DFT results

Q: What does r²SCAN+rVV10 give for RaCl2 (space group Fm-3m)?
A: The mean Bader basin volume (Ra) is 30.7 Å³ and the mean Bader basin volume (Cl) is 34.0 Å³.

Q: What does r2SCAN give for AsC₂GeNb₄ (space group P6̄m2)?
A: The states at the Fermi level per eV per atom of its element (Nb 4d) is 0.49, the states at the Fermi level per eV per atom of its element (Ge 4s) is 0.027, the states at the Fermi level per eV per atom of its element (Ge 4p) is 0.28, the states at the Fermi level per eV per atom of its element (C 2p) is 0.10, the states at the Fermi level per eV per atom of its element (As 4s) is 0.016 and the states at the Fermi level per eV per atom of its element (As 4p) is 0.15.

Task: estimate the r²SCAN+rVV10 result for NbS₃-I.
Answer: electron mass within layers 0.43 m_e, electron density of states mass 1.2 m_e, effective density of conduction states at 300 K 3.4e+19 per cm³, distance to the next conduction band 0.03 eV, hole mass 2.1 m_e and hole mass within layers 2.5 m_e

Q: What does r2SCAN give for SrHf3N4 (space group P63/mmc)?
A: The interband ε2 (0.5 eV) is 11, the interband ε2 (0.75 eV) is 5.7, the interband ε2 (1 eV) is 28, the interband ε2 (1.25 eV) is 16, the interband ε2 (1.5 eV) is 11 and the interband ε2 (2 eV) is 2.0.

Q: What does r2SCAN give for AlScZn₁₁ (space group C2/m)?
A: The states at the Fermi level is 0.23 per eV per atom.

Q: What does HSE06 give for CdIO₆Sc (space group P3̄1c)?
A: The theoretical band gap is 3.66 eV.

Q: What does r²SCAN+rVV10 give for Br₆H₈P₂V (space group I4/m)?
A: The nearest neighbours (P–H) is 1.40 Å and the nearest neighbours (V–Br) is 2.41 Å.

Task: estimate the r2SCAN result for MnNiSe₂ (101̄0) (space group P3̄m1) (Se termination above NiMn).
Answer: tensile surface stress averaged over directions 1.3 N/m

Task: estimate the a hybrid's calculation of manganese's light (HSE06 ΔSCF on r²SCAN+U's structure, scaled to measurement) result for GaMg₂N₄P (space group Pmn2₁).
Answer: energy of Mn²⁺'s emission 1.85 eV

Q: What does r2SCAN give for CoFeP₂Zr (space group I4̄m2)?
A: The reflectance (450 nm) is 43 %, the reflectance (550 nm) is 45 %, the reflectance (633 nm) is 48 % and the reflectance (650 nm) is 50 %.

Task: estimate the r2SCAN result for FeHfSi (101) (space group Pnma) (HfSi termination above Hf).
Answer: work function 3.86 eV

Task: estimate the r2SCAN result for Zr3CrAl3Ge2 (space group P-62m) (remark: metallic, and in good metals electrons carry most of the heat).
Answer: bulk over shear modulus 1.76, longitudinal sound speed 6.10 km/s, transverse sound speed 3.47 km/s, mean sound speed 3.86 km/s, Debye temperature 443 K and minimum lattice thermal conductivity 1.1 W/(m K)

Task: estimate the PBEsol result for Hf₂Mg₃Sc₆Ti (space group Cmmm) (remark: doubtful: it relaxed to a cell whose proportions differ from the given one's by over 8%).
Answer: energy of formation -0.02 eV/atom

Task: estimate the r²SCAN+U+rVV10 result for CsCaMnCl5 (space group C2/c).
Answer: magnetisation 0.23 T

Task: estimate the r2SCAN result for Sm3GaS6 (space group Cmc21).
Answer: largest coupling of a longitudinal thickness vibration 0.1 %, largest longitudinal piezoelectric strain coefficient 1.4 pC/N, largest longitudinal piezoelectric stress coefficient 0.09 C/m², largest transverse coefficient e31,f of a clamped film 0.19 C/m², largest longitudinal piezoelectric voltage coefficient 11.9 mV m/N and largest harvesting figure e31,f²/ε 0.3 GPa

Task: estimate the r2SCAN result for AlCa₂Zn₃ (space group P6₃/mmc) (remark: metallic, and in good metals electrons carry most of the heat).
Answer: bulk over shear modulus 1.28, longitudinal sound speed 5.22 km/s, transverse sound speed 3.23 km/s, mean sound speed 3.56 km/s, Debye temperature 391 K and minimum lattice thermal conductivity 0.89 W/(m K)